First-principles data

r²SCAN+D3(BJ)+SOC run on Y3PdCu2 in P4/mmm finished: ΔH_f = -0.44 eV per atom
r2SCAN run on cubic ScCo2Sn in No. 221 (remark: doubtful) finished: atomic volume = 15.2 Å^3/atom; vs measured: ScCo2Sn (Fm-3m): volume = 14.81 Å³/atom (diffraction)
r²SCAN+rVV10 with HSE06 band edges run on AlSb(100)/In4Se3(010) interface finished: valence band offset E_v(AlSb) − E_v(In4Se3) = -0.04 eV, conduction band offset E_c(AlSb) − E_c(In4Se3) = 0.89 eV
HSE06 run on tetragonal Ti5Ta3N4 in No. 99 finished: N(E) within ~0.4 eV of E_F = 0.425 states/eV per atom
HSE12s run on rhombohedral SrIrGe2 in No. 166, +2.25% biaxial strain in the (0001) plane finished: atomic volume = 21.5 Å^3/atom
r²SCAN+rVV10 with HSE06 band edges run on Pd13Te3(110)/cubic CdSe(110) stack (remark: this method failed a lab check: a barrier's change between two metals on one substrate) finished: Schottky barrier to the conduction band = 0.06 eV, Schottky barrier to the valence band = 1.34 eV
r²SCAN+rVV10 run on monoclinic silicon diselenide (SiSe2) in No. 14, at 300 K finished: cubic anharmonicity of the forces at classical thermal amplitudes as a percentage of the harmonic term = 16, percent of heat-carrying phonon scattering due to four-phonon processes = 13, percentage of κ_lat carried by phonon coherences = 10
r2SCAN run on ScIr2Ga3 in Cmcm finished: DOS at the Fermi level = 0.35 per eV per atom
r²SCAN+rVV10 run on zinc-blende ZnSe in F-43m finished: elastic stiffness constant C33 = 92.2 GPa, elastic stiffness constant C44 = 41.5 GPa, elastic stiffness constant C66 = 41.5 GPa; vs measured: C44 = 44 GPa (cubic, 293 K)
r2SCAN run on 2H-barium nickelate in No. 194, (10-10) face, no spin finished: surface ionisation energy = 3.88 eV
r2SCAN run on monoclinic CaSmAlTiO6 in No. 7, (112) face finished: surface energy σ = 1.48 J/m^2
r²SCAN+rVV10 run on LaOCl(001) on top of LaOS(201) finished: interface separation energy = 0.606 J/m^2, minimum interfacial distance = 2.38 angstrom, interface dipole potential step ΔV = 0.590 eV
r2SCAN run on Bi5Ti2O12 in C2/m, (11-2) surface finished: work function Φ = 5.47 eV
PBEsol run on monoclinic K2Li2SnSe4 in No. 12 finished: G_H = 17.56 GPa, Hill Young's modulus E_H = 44.08 GPa, Poisson's ratio (Voigt–Reuss–Hill average) = 0.255, polycrystalline longitudinal elastic wave velocity v_l = 3.652 km s⁻¹, polycrystalline shear wave velocity = 2.094 km s⁻¹
r2SCAN run on tetragonal CALYO (CaYAlO4) in No. 107 finished: centre wavenumber of the strongest Raman band = 552 cm^-1, area percentage of the strongest Raman peak = 33, scattering efficiency per unit path length and solid angle of the strongest Raman peak = 25 ×10⁻⁹ per cm per sr, Raman efficiency summed over all modes = 76 ×10⁻⁹ per cm per sr, Tr(ε_∞)/3 = 3.82
r2SCAN run on CaIrSi2 in Cmcm finished: real part of the dielectric function at 633 nm = 0.60, dielectric loss factor ε″ at 633 nm wavelength = 13
PBEsol run on Nb5MoCo4 in P4/mmm, on the lattice of Nb5MoRu4 (remark: doubtful: the cell isn't fully relaxed) finished: theoretical energy gap = 0.00 eV
r²SCAN+rVV10 with HSE06 band edges run on KBr(100)/Si(110) interface, fit 3 finished: valence band offset E_v(KBr) − E_v(Si) = -2.23 eV, conduction band offset E_c(KBr) − E_c(Si) = 2.17 eV
DD-RSH-CAM run on orthorhombic cesium sulfate (Cs2SO4) in No. 62, O vacancy, site 4c at 0.44 0.25 0.59 (remark: further charges may be stable; From another starting structure this defect rearranged the whole cell, so a lower form exists, its energies are upper limits, and its levels may be wrong) finished: transition level ε(2+/1+) measured from the VBM = 1.85 eV, transition level ε(2+/1+) measured down from the CBM = 8.07 eV, transition level ε(1+/0) measured from the VBM = 4.10 eV, transition level ε(1+/0) measured down from the CBM = 5.82 eV
r²SCAN+U run on Zn2WO4 in C2/c (remark: without LO-TO splitting) finished: maximum zone-center phonon frequency (no LO-TO splitting) = 877 cm^-1
MACE-MPA-0 (machine-learned potential) run on cubic ScZrRuIr in No. 216 finished: G_H = 75.10 GPa, Hill Young's modulus E_H = 196.4 GPa, elastic stiffness constant C11 = 278.9 GPa, elastic stiffness constant C12 = 116.0 GPa, elastic stiffness constant C44 = 71.14 GPa, Poisson's ratio (Voigt–Reuss–Hill average) = 0.308
r2SCAN run on V3Mo3Sn2 in R32 finished: ΔH_f = -0.11 eV per atom
r²SCAN+rVV10 run on rhombohedral TlLuSe2 in No. 166 finished: shear elastic modulus = 28.7 GPa, tensile modulus = 71.9 GPa, Poisson's ratio (μ) = 0.25, density ρ = 8.14 g/cm3, bulk modulus −V(∂P/∂V) = 48.2 GPa, A_U = 0.75
r²SCAN with HSE06 band edges run on dolomite-type barium titanium borate, interstitial Ti (remark: further charges may be stable; The perfect crystal gains by a distortion that a defect or a carrier set off in another calculation, so it is probably unstable at 0 K, and these numbers are for the undistorted form) finished: ZPL position for hole capture by a center of charge +3 = 2.52 eV, reorganisation energy λ for hole capture by a centre of charge +3 = 1.01 eV, avg. phonon energy (h⁺ capture at q = +3) = 89 meV, Huang–Rhys factor (lower bound) for hole capture in the +3 charge state = 11.4, classical energy barrier for hole capture by multiphonon emission at charge +3 = 0.56 eV, PL band maximum ħω_max for radiative capture of a VBM hole in charge state +3 = 1.51 eV
HSE06 run on monoclinic CsNbS3 in No. 11 finished: theoretical energy gap = 1.46 eV
PBEsol run on tetragonal RbInHf2O6 in No. 123 (remark: doubtful) finished: orientationally averaged effective hole mass (harmonic average) = 1.748 m0
r2SCAN run on HfP2S6 in R3 finished: interlayer slip barrier per unit area = 0.64 meV/Å², interlayer slip barrier (harder-to-shear interface if there are two) = 0.64 meV/Å²
r²SCAN+rVV10 run on trigonal tin ditelluride (SnTe2) in No. 164 finished: theoretical energy gap = 0.00 eV
HSE06 run on tetragonal MgIn2GeN4 in No. 121, In 3d5/2 photoelectron line finished: E_B referred to the valence-band maximum (VBM) = 439.92 eV
r2SCAN run on Ti6ZnTe2 in P-62m (remark: metallic, and in good metals electrons carry most of the heat) finished: K/μ = 2.18, longitudinal speed of sound = 5.55 km s⁻¹, v_t = 2.96 km s⁻¹, mean sound speed = 3.30 km s⁻¹, Θ_D = 376 K, κ_min = 0.93 W/(m·K)
r²SCAN+U run on tetragonal FePtO4 in No. 109 finished: shortest Fe–O bond length = 1.95 angstrom, shortest Pt–O bond length = 1.96 angstrom
r²SCAN+rVV10 with HSE06 band edges run on triclinic barium hexafluoroantimonate (BaSb2F12) in No. 2, S replacing F, site 2i at 0.24 0.4 0.55, in the growth that favours it most (remark: further charges may be stable) finished: defect formation energy E^f for a mid-gap Fermi level = 1.76 eV